DFT results

crystal; space group; case; theory; remark; result; measured
PrH2(111)/Ti2AlC(0001); -; -; r²SCAN+rVV10; -; "interfacial work of separation 2.51 J/m2; shortest distance across the interface 2.03 Å; ΔΦ (film relative to the substrate) -2.06 eV"; -
In5S8; F-43m; (111) surface plane, terminated by half a layer of In, with 3 S beneath and, on the other side, terminated by half a layer of In, with In and 4 S beneath; DFT (r2SCAN); -; "surface energy averaged over both terminations 0.20 J/m2; mean surface stress (f_xx + f_yy)/2 (tension positive) -0.2 N/m"; -
V2GeN; P63/mmc; -; DFT (r2SCAN); -; "d ln M/d ln V 2.93; modulus of hydrostatic compression 167 GPa"; -
PbSi5; P2_1/m; -; PET-OMat-S (machine-learned potential); -; ΔE_f 0.2 eV/atom; -
Si(110) with a ZnP2(001) overlayer, fit 2; -; -; r²SCAN+rVV10 with HSE06 band edges; -; "hole barrier from the film into the substrate -0.684 eV; electron barrier from the substrate into the film 0.325 eV"; -
Mo(110) on top of TiO2-terminated cubic perovskite-structured BaTiO3(001); -; -; r²SCAN+rVV10 with HSE06 band edges; -; Φ_Bn 0.07 eV; -
KCoPO4·H2O; Pc; -; r²SCAN+U; -; "phonon free energy F_ph(50 K) 125 meV/atom; phonon free energy F_ph(100 K) 124 meV/atom; phonon free energy F_ph(200 K) 115 meV/atom; phonon free energy F_ph(298 K) 100 meV/atom; phonon free energy F_ph(600 K) 25 meV/atom; phonon free energy F_ph(1000 K) -124 meV/atom"; -
Sb2TeO6; Ccce; -; Hartree-Fock; -; computed band gap E_g 9.0 eV; -
Ga3AsTe2Se; Cm; -; r²SCAN and r²SCAN+rVV10; signs depend on the cell's orientation; "electro-optic tensor element r11 -1.65 pm/V; electro-optic tensor element r33 -1.39 pm/V; electro-optic tensor element r13 -0.65 pm/V; electro-optic tensor element r51 -0.64 pm/V"; -
ZnMnP2O7; P2_1/c; calculated at 300 K; r²SCAN+U; -; "median phonon MFP for thermal transport 27 nm; median phonon group velocity (heat-carrying modes) 3.3 km/s; median relaxation time τ of the heat carriers 6.7 ps"; -
Rb14Ba2O9; P-3; -; r²SCAN+rVV10; -; ΔE(VB1–VB2) 0.00 eV; -
Mg6ZnGa; C2/m; -; SCAN+rVV10; -; density of states within about 0.4 eV of the Fermi energy 0.376 states/eV per atom; -
K2GeF4; Cmcm; -; DFT (r2SCAN); -; "m_h* (∥ c) 0.46 m_0; hole mass along the b-axis 4.0 m_0; m*_h,a 7.5 m_0"; -
Pd2Cu2InSn; I4mm; -; BEEF-vdW; -; computed band gap E_g 0.0 eV; -
HZn2PO5; P-1; -; DFT-PBEsol; -; reciprocal of the direction-averaged inverse hole effective mass 2.823 m_0; -
Li3P(10-10) covered by Ir(110), fit 3; -; -; r²SCAN+rVV10 with HSE06 band edges; this method failed a lab check: a barrier's change between two metals on one substrate; "Φ_Bn -0.184 eV; Φ_Bp 1.47 eV"; -
YbHg(110)/MgB2(10-11); -; -; r²SCAN+rVV10; -; "interfacial work of separation 1.95 J/m2; shortest distance across the interface 2.51 Å; ΔΦ (film relative to the substrate) -0.16 eV"; -
Zr4Cu2In5; P2/m; (10-1) surface plane; DFT (r2SCAN); -; workfunction 4.5 eV; -
FeB-type TiB; -; -; DFT (r2SCAN); -; volume 11 A^3/atom; volume = 10.67 Å³/atom (diffraction)
Sc4InAl; P-6m2; -; DFT (r2SCAN); -; ΔE_f -0.4 eV/atom; -
FrReO4; I4_1/a; -; r²SCAN shifted to the HSE06 gap; -; "n_⊥c (λ = 589 nm) 1.80; n (E ∥ c, λ = 589 nm) 1.79"; -
SrNdScGeO6; Pc; (11-2) surface plane; DFT (r2SCAN); -; surface energy σ 1.3 J/m2; -
WZn; P2_1/m; -; AM05; -; density of states within about 0.2 eV of the Fermi energy 0.319 states/eV per atom; -
Nd4Si2O7Se3; I4_1/amd; -; DFT (r2SCAN); -; "Si-site V_zz -2.76 ×10²¹ V/m²; Si-site field-gradient asymmetry parameter 0.93"; -